First-principles data

r2SCAN with HSE06 band edges gives S substituting for F in YSnF<sub>7</sub> (space group #14) (4e position (0.02, 0.74, 0.95), grown under conditions most conducive to this defect) (remark: further charges may be stable) a formation energy at the VBM for charge state +3 of -5.59 eV, a formation energy at the VBM for charge state +2 of -3.84 eV, a formation energy at the VBM for charge state +1 of -0.99 eV, a formation energy at the VBM for charge state 0 of 2.23 eV and a formation energy at the VBM for charge state -1 of 7.19 eV.

r2SCAN+rVV10 predicts that AgSbP<sub>2</sub>S<sub>6</sub> (space group #2) has an average self-force constant of Ag of 45 N/m, an average self-force constant of Sb of 90 N/m, an average self-force constant of P of 365 N/m and an average self-force constant of S of 147 N/m.

r2SCAN+rVV10 shifted to the HSE06 gap gives CsRbNaBP<sub>2</sub> (space group #12) a long-wavelength index of refraction of 2.19, a high-frequency dielectric constant ε<sub>∞</sub> of 4.79, a refractive index n (λ = 589 nm) of 2.44, a long-wavelength Δn of 0.341, a refractive-index anisotropy at 589 nm of 0.558 and a direct absorption edge (α = 1 μm⁻¹) of 2.73 eV.

r2SCAN predicts that YPb<sub>3</sub> (space group #139) has a magnetization M of 0.00 μB/atom.

DD-RSH-CAM predicts that Y3GaO6 (space group Cmc21) (at 10 GPa) has a calculated direct band gap of 7.088 eV and a median optical transition energy of 12.81 eV. Measurements on Y3GaO6 (Cmc21) at ambient pressure find a band gap of 5.49 eV (powder, UV-visible absorption).

r2SCAN + spin-orbit coupling gives hole transport in TiTeSe<sub>4</sub> (space group #74) (remark: The undoped crystal's own electrons and holes change the coefficient by 10 μV/K or more up to 10¹⁸ per cm³ at 300 K, up to 10¹⁹ at 600 K and up to 10²⁰ at 900 K, and the second set's often at heavier doping and lower temperature too. Those values hang on the gap, and on giving electrons and holes the same relaxation time. r2SCAN usually makes a gap too narrow. HSE06 gives these bands a gap of 0.45 eV) a (S²σ/τ)_max at room temperature of 5.0 ×10¹⁰ W/(m K² s), a (S²σ/τ)_max at T = 600 K of 15 ×10¹⁰ W/(m K² s) and a (S²σ/τ)_max at T = 900 K of 26 ×10¹⁰ W/(m K² s).

r2SCAN predicts that La<sub>8</sub>CoIr<sub>2</sub> (space group #12) has a bulk modulus B of 40 GPa.

r2SCAN+rVV10 gives Pt<sub>2</sub>Te<sub>3</sub> (space group #166) a Fermi-level DOS projected onto Pt 5d orbitals (per eV per Pt atom) of 0.16, a Fermi-level DOS projected onto Te 5s orbitals (per eV per Te atom) of 0.015 and a Fermi-level DOS projected onto Te 5p orbitals (per eV per Te atom) of 0.28.

PBEsol + spin-orbit coupling predicts that NiAs-type IrSn (space group P63/mmc) has a λ of 0.38, a partial λ of the lowest three phonon branches relative to λ<sub>tot</sub> of 60 %, a superconducting critical temperature T<sub>c</sub> of 0.11 K, an anisotropic T<sub>c</sub> of 0.14 K, a McMillan superconducting critical temperature of 0.13 K and an Allen–Dynes T<sub>c</sub> of 0.13 K.

HSE06 gives K3PmDy2S6 (space group C2/m) (remark: 4f levels left out) a calculated band gap of 3.18 eV.

r2SCAN predicts that V5CrRu4 (space group P4/mmm) has a magnetization M of 0.24 μB/atom.

r2SCAN+DMFT at 600 K with a fixed double counting, paramagnetic predicts that Ti<sub>3</sub>ZnO (space group #63) has a band gap of the paramagnetic state from DMFT of 0.0 eV, a correlation-induced mass enhancement calculated with DMFT of 1.20, a γ per formula unit (DMFT) of 8.4 mJ/(mol K²) and an equal-time local moment from DMFT of 1.613 μB.

r2SCAN predicts that La<sub>12</sub>Co<sub>6</sub>Sb (space group #204) has a La 5d PDOS per atom integrated over occupied states of 2.3, a DOS-weighted average of E − E<sub>F</sub> over occupied La 5d states of -1.59 eV, a La 4f PDOS per atom integrated over occupied states of 0.2, a DOS-weighted average of E − E<sub>F</sub> over occupied La 4f states of -1.27 eV, a Co 3d PDOS per atom integrated over occupied states of 7.9 and a DOS-weighted average of E − E<sub>F</sub> over occupied Co 3d states of -1.72 eV.

r2SCAN gives GdMgPd (space group #189) a site-projected magnetic moment of Gd of 7.19 μB.

r2SCAN+U predicts that Ca2Cr2O5 (space group Ima2) has a maximum local spin magnetic moment μ<sub>spin</sub> within a sphere of 2.35 μB and a relative energy of the lowest-lying non-altermagnetic spin structure (lowest altermagnet taken as zero) of -12 meV per magnetic atom.

r2SCAN+rVV10 gives Ni₂ZnB (space group C2/m, #12) a magnetization M of 0.00 μB/atom.

r2SCAN+rVV10 with HSE06 band edges predicts that the Sc vacancy in scandium iodide (space group #148) (defect formation energy minimized over growth conditions) has a formation energy at the VBM for charge state +1 of 4.27 eV, a formation energy at the VBM for charge state 0 of 5.14 eV, a formation energy at the VBM for charge state -2 of 7.07 eV and a formation energy at the VBM for charge state -3 of 8.97 eV.

r2SCAN predicts that Co<sub>4</sub>NiB (space group #63) has a calculated band gap of 0.00 eV.

r2SCAN+U predicts that the (0001) surface of ilmenite-type CuVO3 (space group R-3) (on: cation) has an E<sub>ads</sub>(CO) on a metal or metalloid ion of -1.31 eV, an E<sub>ads</sub>(H<sub>2</sub>O) on a metal or metalloid ion of -0.68 eV and an E<sub>ads</sub>(CO) − E<sub>ads</sub>(H<sub>2</sub>O) on a metal or metalloid ion of -0.63 eV.

r2SCAN gives KTlOs<sub>2</sub>O<sub>8</sub> (space group #12) a maximum local spin magnetic moment μ<sub>spin</sub> within a sphere of 0.29 μB.

r2SCAN gives BaSr2Ga4 (space group Immm) a bare plasma frequency ω<sub>pl</sub> of 2.42 eV, a root-mean-square Fermi velocity of 2.91 ×10⁵ m/s, an interconnect figure of merit ρλ of 27.3 ×10⁻¹⁶ Ω m², a smallest intraband plasma frequency of 1.95 eV, a Drude plasma energy (maximum over directions) of 3.06 eV and a ρλ along the most favorable axis of 16.7 ×10⁻¹⁶ Ω m².

PBEsol+DMFT at 600 K with a fixed double counting gives LuNiGa (space group Pnma) a magnetic-ion character at the poorer band edge in DMFT, set to 0 if gapless or if a wide band determines the gap of 0.00 %.

LDA gives Cu<sub>2</sub>InAlO<sub>4</sub> (space group #10) a calculated band gap of 1.08 eV.

HSE06 + spin-orbit coupling gives BaCuAs (space group P63/mmc) an intrinsic electrical conductivity in the a direction divided by the relaxation time at room temperature of 0.25 ×10¹⁸ per Ω m s, an intrinsic electrical conductivity in the a direction divided by the relaxation time at 600 K of 1.7 ×10¹⁸ per Ω m s, an intrinsic electrical conductivity in the a direction divided by the relaxation time at 900 K of 4.4 ×10¹⁸ per Ω m s, an undoped electrical conductivity over relaxation time along the c axis at room temperature of 0.081 ×10¹⁸ per Ω m s, an undoped electrical conductivity over relaxation time along the c axis at 600 K of 0.62 ×10¹⁸ per Ω m s and an undoped electrical conductivity over relaxation time along the c axis at 900 K of 1.6 ×10¹⁸ per Ω m s.

r2SCAN predicts that SrPdZn<sub>2</sub> (space group #63) has a bare intraband plasma frequency ħω_p of 4.75 eV, a smallest eigenvalue of the unscreened plasma frequency tensor of 3.42 eV, a ħω of the lowest plasmon of 10.42 eV, a −ε′/ε″ (633 nm) of 1.0, a solar absorptance of an opaque sample of 32 % and a daylight transmission at 10 nm thickness of 40 %.

r2SCAN+U gives the neutral O vacancy in tungsten dioxide (space group #136) (O-rich limit) a defect formation enthalpy ΔH<sub>f</sub> of 6.08 eV.

r2SCAN with HSE06 band edges predicts that the Mg vacancy in ordered Mg<sub>0.75</sub>Hg<sub>0.25</sub>S (space group #31) (Wyckoff site 4b, x = 0.25, y = 0.67, z = 0.0, growth conditions minimizing the defect formation energy) (remark: further charges may be stable) has a formation energy at the VBM for charge state -2 of 5.54 eV.

PBEsol+D3(BJ) gives a nanosheet of HgHI (space group #1) (thickness 1 layer) a conduction band minimum below the vacuum level of 4.27 eV.

r2SCAN predicts that Sr2Mg3In (space group R-3m) has a bare plasma frequency ω<sub>pl</sub> of 4.37 eV, a root-mean-square Fermi velocity of 5.88 ×10⁵ m/s, an interconnect figure of merit ρλ of 16.1 ×10⁻¹⁶ Ω m², a smallest intraband plasma frequency of 4.08 eV, a Drude plasma energy (maximum over directions) of 4.89 eV and a ρλ along the most favorable axis of 13.9 ×10⁻¹⁶ Ω m².

r2SCAN gives CaRu<sub>2</sub>O<sub>5</sub> (space group #62) (non-spin-polarized) a heat of formation of -1.69 eV/atom.

r2SCAN gives V<sub>3</sub>Co<sub>20</sub>B<sub>6</sub> (space group #225) a high-frequency edge of the phonon DOS of 594 1/cm, a ⟨ω<sub>ph</sub>⟩ of 288 1/cm, a Debye temperature θ<sub>D</sub> from the average phonon frequency of 553 K, a largest gap in the phonon spectrum of 129 1/cm, a vibrational energy at 0 K of 53.6 meV atom⁻¹ and an isochoric specific heat capacity (298 K) of 0.434 J/(g K).

r2SCAN+rVV10 gives BaAu2BiP (space group P21/m) a cell volume per atom of 25.9 Å³/atom.